crystal	symmetry	theory	cell volume per atom [Å³/atom]	measured
LiFeAs	P4/nmm	PBEsol	14	volume = 14.94 Å³/atom (100 K, diffraction)